Measured properties

YAgSn (P63mc, 6 atoms per cell, polycrystal, X-ray diffraction) | measured | unit cell volume 140 Å³, or 23.34 Å³ per atom
TlCuHfSe3 (Cmcm, 24 atoms per cell, single crystal, single-crystal X-ray diffraction) | measured | unit cell volume 558.9 Å³, or 23.29 Å³ per atom
MnH6SO6 (P212121, 56 atoms per cell, 295 K, diffraction) | measured | unit cell volume 525.2 Å³, or 9.38 Å³ per atom
C6H6O4N2S (P21, 38 atoms per cell, 273 K, diffraction) | measured | unit cell volume 409.9 Å³, or 10.79 Å³ per atom
Y6WO12 (R-3, hexagonal axes, 57 atoms per cell, diffraction) | measured | unit cell volume 768.4 Å³, or 13.48 Å³ per atom
SrLuCuSe3 (Cmcm, 24 atoms per cell) | measured | unit cell volume 566.9 Å³, or 23.62 Å³ per atom
BiCoO3 (tetragonal perovskite, P4mm, 5 atoms per cell, 300 K, neutron powder diffraction) | measured | unit cell volume 65.77 Å³, or 13.15 Å³ per atom
GdMnO3 (Pnma, Z = 4, diffraction) | measured | unit cell volume 231.8 Å³, or 11.59 Å³ per atom
Cu2ZrAl (Cu2MnAl type, Fm-3m, 16 atoms per cell) | measured | unit cell volume 240.1 Å³, or 15.00 Å³ per atom
TlInS2 (α-NaFeO2 type, R-3m, hexagonal axes, Z = 3, normal conditions, quenched high-pressure phase) | measured | unit cell volume 282.4 Å³, or 23.53 Å³ per atom
Fe3Pt (L1_2, Pm-3m, Z = 1, ordered, below 850 C) | measured | unit cell volume 51.9 Å³, or 12.97 Å³ per atom
CuAu (P4/mmm, 2 atoms per cell, X-ray diffraction) | measured | unit cell volume 28.77 Å³, or 14.39 Å³ per atom